DFT results

| Crystal | Space group | System | Method | Remark | Result | measured |
|---|---|---|---|---|---|---|
| SrBiO2Cl | Cmcm | - | SevenNet-l3i5 (machine-learned potential) | - | volume 21.0 Å³/atom | - |
| L10 TiAl | - | - | MEAM (force field) | - | lowest optical phonon at the zone centre (negative if imaginary) 233.6 cm⁻¹ | - |
| HfIr3 | Pm-3m | -1.2% biaxial strain in the (001) plane | GGA-PBE | - | density of states within about 0.2 eV of the Fermi level 0.651 states/eV per atom; mean Fermi velocity 5.250 10⁵ m/s | - |
| NaMgN | P4/nmm | - | rev-vdW-DF2 | - | density 2.46 g/cm³; energy above competing phases 105 meV/atom | - |
| AlIn2P2As | I-4m2 | - | GGA-PBEsol | doubtful | mean electronic relative permittivity 11.23; mean lattice thermal conductivity at 300 K 18.38 W/(m K); lattice thermal conductivity across the c axis at 300 K 21.50 W/(m K); mean lattice thermal conductivity at 300 K with a single isotope of each element 18.41 W/(m K); long-wavelength refractive index (mean over directions) 3.351 | - |
| CoFeF7 | Imma | - | r²SCAN+U | - | volume 13.5 Å³/atom | - |
| antifluorite K2PdCl6 | - | - | r²SCAN+rVV10 | - | formation energy -1.46 eV/atom | formation enthalpy -1188 kJ/mol (298.15 K) |
| ordered Sc0.25In0.5Ga0.25N | R-3m | - | GGA-PBEsol | - | lowest optical phonon at the zone centre (negative if imaginary) 88.93 cm⁻¹; mean lattice thermal conductivity at 300 K 3.357 W/(m K); lattice thermal conductivity across the c axis at 300 K 3.708 W/(m K); lattice thermal conductivity along the c axis at 300 K 2.653 W/(m K); mean lattice thermal conductivity at 300 K with a single isotope of each element 3.359 W/(m K) | - |
| Hf2TiMoC4 | C2/m | - | WC | - | calculated band gap 0.00 eV | - |
| antiperovskite Sc3InN | Pm-3m | - | GGA-PBEsol | - | logarithmic mean energy of the phonons that couple 30.7 meV; product of λ and the phonons' mean square energy 203 meV² | - |
| Ta3ReOs4B2 | P4/mbm | - | GGA-PBE | - | density 18.18 g/cm³; cohesive energy 8.24 eV/atom; states at Fermi level 0.30 per eV per atom | - |
| ordered GaSe0.75S0.25 | P3m1 | applied [11-20]–[0001] shear of +3.6% | SevenNet-l3i5+D3(BJ) (machine-learned potential) | - | energy relative to the unstrained cell 0.559 meV/atom; shear stress 0.211 GPa | - |
| Be-doped (10^19 cm⁻³) GaP alloyed with 10% AlP and grown at 1000 °C with an anion share of 0.4 | - | - | HSE (33% exact exchange) with charged-cell correction | - | acceptor level 0.0452 eV | - |
| PbSe | P4/nmm | - | GGA-PBE | - | volume 29.1 Å³/atom | PbSe (Fm-3m): volume 28.45 Å³/atom (120 K, diffraction) |
| LaRe3CoB4 | P-1 | - | r²SCAN | - | density 11.68 g/cm³; energy above competing phases 43 meV/atom; cohesive energy 6.59 eV/atom; states at Fermi level 0.37 per eV per atom | - |
| Ti2NbCN2 | P3m1 | - | GGA-PBE | doubtful: it includes the strain energy of another functional's geometry | formation energy -1.28 eV/atom | - |
| Cs4C29 | P2/m | - | GGA-PBEsol | - | density 3.21 g/cm³; states at Fermi level 0.23 per eV per atom | - |
| CsSnIBr2 | Pmc21 | - | HSE06 | - | calculated band gap 0.93 eV | CsSnIBr2 (phase not stated): optical gap 1.65 eV (Tauc plot) |
| AgSb2Se3Cl | P2_1/m | - | PBEsol, on the structure from r²SCAN+rVV10, of the electrons alone, at long wavelengths | - | refractive index in PBEsol 3.954; birefringence in PBEsol 1.360 | - |
| KB5O7(OH)2 | P2_1/c | - | r²SCAN+rVV10 | - | density 2.29 g/cm³; energy above competing phases -2 meV/atom; cohesive energy 6.05 eV/atom | - |
| BaMn2(PO4)2 | P1 | - | r²SCAN | - | volume 15.2 Å³/atom | - |
| Sc2RuAl | P4/mmm | - | GGA-PBE | - | density 5.01 g/cm³; cohesive energy 5.18 eV/atom; states at Fermi level 0.42 per eV per atom | - |
| Pb(IO3)F | Pca21 | - | r²SCAN+rVV10 | - | formation energy -1.13 eV/atom | - |
| Y4As2Te3 | P-3m1 | - | r²SCAN+rVV10 | - | volume 29.7 Å³/atom | - |